{"compound": "orthorhombic zinc diphosphide (ZnP2)", "space_group": "#33", "method": "HSE06", "calculated least direct gap [eV]": 2.55, "observed": "ZnP2 (P41212): smallest direct gap 2.46 eV (optical spectra)"}
{"compound": "trigonal MgCaTe2", "space_group": "#156", "method": "HSE06", "calculated smallest direct gap [eV]": 3.143}
{"compound": "monoclinic GaInSeTe", "space_group": "#8", "system": "isolated sheet, N = 2 layers", "method": "PET-MAD-S 1.6+D3(BJ) (machine-learned potential)", "cleavage energy [J/m2]": 0.25}
{"compound": "tetragonal lithium tetrahydridoborate (LiBH4)", "space_group": "#82", "method": "r²SCAN+rVV10", "density [g/cm³]": 0.73, "cohesive energy [eV/atom]": 3.23, "observed": "LiBH4 (Pnma): density 0.67 g/cm³"}
{"compound": "cubic Ru2NbLi", "space_group": "#225", "method": "r2SCAN", "magnetic moment [μB/atom]": 0.00}
{"compound": "Zn4SSe2Te", "space_group": "P3m1", "method": "PBEsol+D3(BJ)", "formation energy [eV/atom]": -0.56}
{"compound": "monoclinic Ca2Cs2O3", "space_group": "#14", "method": "r²SCAN+rVV10", "volume [Å³/atom]": 21.6}
{"compound": "trigonal Al4PtCaSi2", "space_group": "#164", "method": "r2SCAN", "magnetic moment [μB/atom]": 0.00}